We ran PBEsol on In2CuIr [Pmmm] and found that its bulk modulus is 144 GPa.
When Ag3Si [P6_3/mmc] is calculated with r2SCAN, the formation energy is 0.2 eV per atom.
We ran r2SCAN+rVV10 on Fm-3m SrCl2(111) on Fddd RuGa2(001), fit 2 and found that its work of separation is 0.545 J/m², its shortest distance across is 2.61 Å and its interface dipole is -0.559 eV.
When MoRu3Al2 [Cmmm] is calculated with PBEsol, the resistivity at 300 K is 19 μΩ cm.
We ran r2SCAN+rVV10 on wurtzite CdSe [P63mc] and found that its volume is 28 Å³ per atom. In experiments on it, the volume is 28.05 Å³/atom (diffraction).
We ran r2SCAN+rVV10 on the cubic LaPb3(110)/tetragonal BaNb4O6(001) interface and found that its work of separation is 1.51 J/m², its shortest distance across is 2.46 Å and its contact potential is 0.14 eV.
We ran r2SCAN on RhPt3 [I4/mmm] and found that its mean spins with what they induce (Rh) is 0.93 μB.
We ran HSE06 on C7H10B2O5 [P-1] and found that its calculated least direct gap is 4.63 eV and its calculated band gap with spin-orbit coupling is 4.61 eV.